DFT results

Formula & Symmetry & System & Functional & Remark & Result & lab value \\
\hline
aluminium arsenate & P-42_1m & - & r2SCAN & - & mass density 5.13 g/cm^3; ΔE vs. competing phases 21 meV atom⁻¹; cohesive energy E_c 5.12 eV atom⁻¹ & AlAsO4 (P3121): density 3.25 g/cm³ \\
Y2Ga2Al & C2/m & - & r2SCAN & - & incompressibility 78 GPa & - \\
alpha-quartz silicon dioxide & - & hafnium incorporated on the silicon sublattice paired with carbon incorporated on the silicon sublattice & HSE06 & C_Si–Hf_Si(-2) can rearrange into a lower defect; C_Si–Hf_Si(-2) has rearranged away from the named sites; the host may rearrange around C_Si–Hf_Si(-2); C_Si–Hf_Si can rearrange into a lower defect; some electrons of C_Si(-2) may be the host's own; the host may rearrange around C_Si(-2) & E_bind (Fermi level at the conduction band minimum, positive = bound) 2.41 eV & - \\
MgZn2O3 & I-4m2 & (001) plane strained biaxially by +2% & PBEsol+U & - & calculated band gap 1.9 eV & MgZn2O3 (alloy, P63mc): band gap 3.99 eV (film, optical transmission) \\
Sr8MgMn6O20 & P1 & - & r²SCAN+U & - & electric field gradient (EFG) V_zz at magnesium nuclei -1.27 ×10²¹ V/m²; η_Q(Mg) 0.82; absolute value of the nuclear quadrupole coupling constant of magnesium 6.13 MHz; max. NQR freq. (Mg) 1.67 MHz & - \\
CsAuCl2 & P6_3/mmc & - & r²SCAN+rVV10 & - & mean Bader charge on cesium atoms 0.89 e; mean Bader charge on gold atoms 0.26 e; mean Bader charge on chlorine atoms -0.57 e & - \\
HfZrMo2N4 & P3m1 & - & mBEEF & doubtful: it includes the strain energy of another functional's geometry & formation energy from the elements -0.8 eV atom⁻¹ & - \\
Ti10CSb6 & P-31m & - & r2SCAN & - & electric field gradient (EFG) V_zz at carbon nuclei -0.21 ×10²¹ V/m²; η_Q(C) 0.00; electric field gradient (EFG) V_zz at antimony nuclei -15.8 ×10²¹ V/m²; η_Q(Sb) 0.81; absolute value of the nuclear quadrupole coupling constant of antimony 208 MHz; max. NQR freq. (Sb) 56.8 MHz & - \\
AgMn2GeTe4 & I-42m & - & r²SCAN+rVV10 & - & Ag 4d partial density of states at the Fermi level per eV per Ag atom 0.008; Mn 3d partial density of states at the Fermi level per eV per Mn atom 0.027; Ge 4s partial density of states at the Fermi level per eV per Ge atom 0.061; Ge 4p partial density of states at the Fermi level per eV per Ge atom 0.003; Te 5s partial density of states at the Fermi level per eV per Te atom 0.002; Te 5p partial density of states at the Fermi level per eV per Te atom 0.045 & - \\
Li2TlAsBr6 & R-3 & - & PET-OMat-S (machine-learned potential) & - & lowest zone-centre optic mode frequency (negative when imaginary) 27.06 cm^-1 & - \\
MgPdIn & Pnma & - & r2SCAN & - & unscreened Drude ħω_p 5.83 eV; minimum unscreened ħω_p over polarizations 5.33 eV; lowest plasmon frequency 12.61 eV; plasmonic figure of merit −ε′/ε″ at 633 nm 0.66; opaque-surface solar absorptance α_sol 31 %; light transmittance τ_v of a 10 nm layer 28 % & - \\
LaPtAl2Ge & I4mm & - & r2SCAN & - & DOS at the Fermi level (SOC included) 0.26 per eV per atom & - \\
NaAgGa2Te4 & I-4 & -2.25% biaxial strain in the (001) plane, other dimensions held & PET-OMat-S (machine-learned potential) & - & lowest zone-centre optic mode frequency (negative when imaginary) 17.24 cm^-1 & - \\
calcite (calcium carbonate) & - & under an applied pressure of 4 GPa & r2SCAN & - & calculated lowest direct band-gap energy E_dir 5.860 eV & - \\
GaPO4(10-10) [P3_121] on top of CdAs2(110) [I4_122] & - & - & r²SCAN+rVV10 & - & shortest interatomic distance across the interface 1.88 Å & - \\
InRh2Si & P4/mmm & - & PBEsol & - & lowest zone-centre optic mode frequency (negative when imaginary) 76.50 cm^-1; basal-plane resistivity due to electron-phonon scattering at room temperature 16.96 μΩ·cm; c-axis electron-phonon resistivity at room temperature 10.65 μΩ·cm; λ_ep 0.320; average distance an electron travels between collisions at room temperature 11.63 nm & - \\
Sc2Mg2IrIn6 & P4/mmm & - & r2SCAN & - & Sc 3d partial density of states at the Fermi level per eV per Sc atom 0.73; Ir 5d partial density of states at the Fermi level per eV per Ir atom 0.34; In 5s partial density of states at the Fermi level per eV per In atom 0.040; In 5p partial density of states at the Fermi level per eV per In atom 0.22 & - \\
OsAgO4 & I-4 & - & r2SCAN & doubtful: it relaxed to a cell whose proportions differ from the given one's by over 8% & lowest zone-centre optic mode frequency (negative when imaginary) 47.12 cm^-1 & - \\
In5Bi3(114) surface & I4/mcm & - & LDA & - & E_vac − E_F 4.3 eV & - \\
ScTiMn4 & F-43m & spins tetrahedral & PBEsol & - & net magnetization 0.0 Bohr magnetons per atom & - \\
Ga3AsSe3 & Cm & holes & HSE06 + spin-orbit coupling & - & Seebeck coefficient at room temperature and a carrier concentration of 1e+18 cm⁻³ 587 μV K⁻¹; Seebeck coefficient at room temperature and a carrier concentration of 1e+19 cm⁻³ 389 μV K⁻¹; Seebeck coefficient at room temperature and a carrier concentration of 1e+20 cm⁻³ 194 μV K⁻¹; Seebeck coefficient at room temperature and a carrier concentration of 1e+21 cm⁻³ 33 μV K⁻¹ & - \\
Cr23C6 & Fm-3m & - & HSE03 & - & N(E) within ~0.4 eV of E_F 0.562 states/eV per atom & - \\
nickel(II) thiocyanate & C2/m & - & r²SCAN+rVV10 & - & mean-field transition temperature T_MF 101 K; Curie–Weiss temperature 75 K; magnon band width 47 meV; highest magnon speed 5.3 km s⁻¹; magnon velocity (minimum) 0.61 km s⁻¹ & Curie-Weiss temperature 29 K (from the magnetic susceptibility, on a powder) \\
La2Ag4GaAl3 & P-4m2 & - & r2SCAN & - & electric field gradient (EFG) V_zz at lanthanum nuclei 5.43 ×10²¹ V/m²; η_Q(La) 0.29; absolute value of the nuclear quadrupole coupling constant of lanthanum 27.1 MHz; max. NQR freq. (La) 5.75 MHz; electric field gradient (EFG) V_zz at gallium nuclei -3.78 ×10²¹ V/m²; η_Q(Ga) 0.00 & - \\